DFT results

According to DFT (r2SCAN), In2Te2S in Imm2 has a ΔE_f of -0.52 eV per atom.
According to DFT (r2SCAN), Mg8Pt2Sn in C2/m, no. 12 has a shortest Mg–Pt bond length of 2.64 Å and a shortest Mg–Sn bond length of 2.94 Å.
At the optPBE-vdW level, Al4NP2Sb in Pm, no. 6 (remark: doubtful: it includes the strain energy of another functional's geometry) shows a ΔE_f of -0.48 eV per atom.
According to r2SCAN shifted to the HSE06 gap, NaCd2InO4 in I-42m, no. 121 has a calculated excess of the optical onset over the energy gap of 0.01 eV, a threshold energy for direct absorption of 10 per micrometer of 2.53 eV, a linear absorption coefficient (direct transitions, 589 nm) of 5.0 per μm and a theoretical maximum power conversion efficiency of a 0.5 μm thick solar cell from direct absorption of 22.7 %.
According to DFT (r2SCAN), Mg2MoO4(SeO3) in P21, no. 4 has a largest component of the Pockels tensor of 1.87 pm/V, a largest product of the cubed refractive index and the Pockels coefficient of 10.2 pm/V and a largest n³r divided by the dielectric constant along the field of 1.50 pm/V.
At the PBE0 level, Al on Hf's site next to Y on Zr's site in HfZrO4 in Pc (an ordered alloy) (remark: the host may rearrange around Al_Hf–Y_Zr(0)) shows an E_bind ((Al_{Hf}-Y_{Zr})× formed from Al_{Hf}× + Y_{Zr}×, energy cost of separating the pair) of 1.33 eV.
At the r2SCAN+rVV10 level, MgS2O6F2 in P-3 shows an average on-site IFC (Mg) of 167 N/m, an average on-site IFC (S) of 1355 N/m, an average on-site IFC (O) of 430 N/m and an average on-site IFC (F) of 230 N/m.
At the mTASK level, CaCoOS in Cmc21, no. 36 shows a maximum spin magnetic moment on a single atom of 2.536 μ_B. When CaCoOS (P63mc) is measured, the ordered moment is 2.72 μB (for Co, 8 K, neutron powder diffraction).
At the DFT (r2SCAN) level, Pr2Fe2O3S2 in I4/mmm, no. 139 (remark: without LO-TO splitting) shows a highest Γ-point phonon frequency of 492 cm-1.
According to PET-OMat-S (machine-learned potential), MgLaY in I4mm, no. 107 has a bulk modulus B of 32 GPa.
According to r2SCAN+rVV10 and r2SCAN, AgCuZnSiTe4 in I-4 has a C16 of -0.3 GPa.
According to hybrid DFT (HSE06), Ca2ScRuO6 in Fm-3m, no. 225 (remark: not the ground state) has a total magnetic moment per atom of 0.30 μ_B/atom.
At the r2SCAN+rVV10 level, the hafnium nitride (100)–single-layer MoSSe (S side down) interface shows an unrelaxed interfacial cleavage energy of 1.611 J m⁻², an interlayer distance of 2.764 Å, a contact work function of 2.247 eV and an E_vac(with sheet) − E_vac(without sheet) of 1.864 eV.
At the r2SCAN+rVV10 level, C8H10FeO4 in P-1, no. 2 shows a phonon free energy at 50 K of 212 meV atom⁻¹, a phonon free energy at 100 K of 211 meV atom⁻¹, a phonon free energy at 200 K of 206 meV atom⁻¹, a phonon free energy at 298 K of 198 meV atom⁻¹, a phonon free energy at 600 K of 155 meV atom⁻¹ and a phonon free energy at 1000 K of 63 meV atom⁻¹.
According to r2SCAN with HSE06's shift, amorphous Al2O3-doped ZnO (20.5 mol% Al2O3) (remark: a learned potential made the glass) has a n at 633 nm of 1.850.
According to DFT (r2SCAN), KGd(SO4)2 in P-1 has a hull distance of 0.0 meV atom⁻¹, an energy of cohesion of 5.04 eV per atom and a theoretical density of 3.98 g cm⁻³.
According to DFT (r2SCAN), Ca2RuP4 in Pbca has a Ru 4d orbital occupancy per atom of 7.4, a barycentre of the filled part of the Ru 4d band referenced to the valence band edge E_v of -2.24 eV, a P 3p orbital occupancy per atom of 3.9 and a barycentre of the filled part of the P 3p band referenced to the valence band edge E_v of -3.25 eV.
According to r2SCAN with HSE06 band edges, interstitial H in ZnSnAsP in I212121 (in the growth that favours it most) has a ΔE_f(q = +1) with the Fermi energy at the VBM of 0.86 eV and a ΔE_f(q = -1) with the Fermi energy at the VBM of 2.83 eV.
At the DFT (r2SCAN) level, Fe2MnAl in P4/mmm, no. 123 shows a reflectivity at 450 nm of 54 %, a reflectivity at 550 nm of 58 %, a reflectivity at 633 nm of 61 % and a reflectivity at 650 nm of 61 %.
According to DFT (PBEsol), NiCuSn4 in P4/mmm, no. 123 has a ΔE_f of -0.12 eV per atom.
At the r2SCAN+rVV10 with HSE06 band edges level, a FeAl3Si2(001) contact to copper cadmium germanium selenide (001) (remark: this method failed a lab check: a barrier's change between two metals on one substrate) shows an electron Schottky barrier of -0.539 eV and a hole Schottky barrier of 1.37 eV.
According to DFT (r2SCAN), Ti3Fe4Ge4 in Immm, no. 71 has a Ti 3d orbital occupancy per atom of 2.9, a barycentre of the filled part of the Ti 3d band referenced to the Fermi energy of -1.87 eV, a Fe 3d orbital occupancy per atom of 6.8, a barycentre of the filled part of the Fe 3d band referenced to the Fermi energy of -2.63 eV, a Ge 4s orbital occupancy per atom of 1.4 and a barycentre of the filled part of the Ge 4s band referenced to the Fermi energy of -9.59 eV.
According to r2SCAN+rVV10 shifted to the HSE06 gap, C13H18N8 in P-1, no. 2 has a refractive index at 589 nm at 27° to the c axis of 1.62, a refractive index for 589 nm light polarised at an angle of 23° to the a-axis of 1.77 and a refractive index at 589 nm in a direction 28° from the b axis of 1.94.
At the r2SCAN+rVV10 level, amorphous Hf64Al36 oxide (remark: a learned potential made the glass; this method failed its lab check; its conductivities tend to be low) shows an AF thermal conductivity at 300 K of 0.865 W/(m·K) and a thermal diffusivity coefficient at 300 K of 0.342 mm²/s.
According to r2SCAN with HSE06's shift, amorphous Ta76Ti24 oxide (remark: a learned potential made the glass) has a calculated optical band gap E_g from the Tauc plot of 4.319 eV and a n at 633 nm of 2.173.
At the hybrid DFT (HSE06) level, a Sr antisite on the Sc site in brownmillerite Sr2ScGaO5 (remark: further charges may be stable) shows a (+1/0) thermodynamic transition level above the valence band edge of 0.09 eV, a (+1/0) thermodynamic transition level below the conduction band edge of 4.41 eV, a (0/−1) thermodynamic transition level above the valence band edge of 0.72 eV and a (0/−1) thermodynamic transition level below the conduction band edge of 3.78 eV.
According to DFT (r2SCAN), Zr10Si7 in P-31m, no. 162 has a real dielectric function ε_1(633 nm) of 4.2 and an absorptive part ε_2 of the complex permittivity for 633 nm light of 17.
At the r2SCAN+rVV10 level, CsReBr4 in Pbca, no. 61 shows a bulk modulus B of 12 GPa.
According to DFT (r2SCAN), wurtzite GeSi in P63mc has a calculated dE_g^dir/d ln V of -3.14 eV and a B of 84.3 GPa.
At the DFT (r2SCAN) level, La3Au2Sn4 in C2/m, no. 12 shows a shortest Au–Sn bond length of 2.69 Å and a shortest La–Au bond length of 3.14 Å.
According to DFT-LDA, HfTiCu in P4/nmm, no. 129 has an electronic density of states near the Fermi level (within about 0.2 eV) of 0.653 states/eV per atom.
According to DFT (r2SCAN), Ca2Pd4Sn3Sb in P-4m2, no. 115 has a C_abs/V of a small sphere in water (400–700 nm) of 34 μm²/μm³ and a C_abs/V of a small sphere in water (700–1350 nm) of 3.9 μm²/μm³.